PBE0 gives CsCl-type FeAl a V/N of 13.4 Å³/atom. Experiment gives it a volume of 12.32 Å³/atom (diffraction).
r²SCAN+U+rVV10 gives Cs3MoCl6 (space group P-31c) a V/N of 39.5 Å³/atom.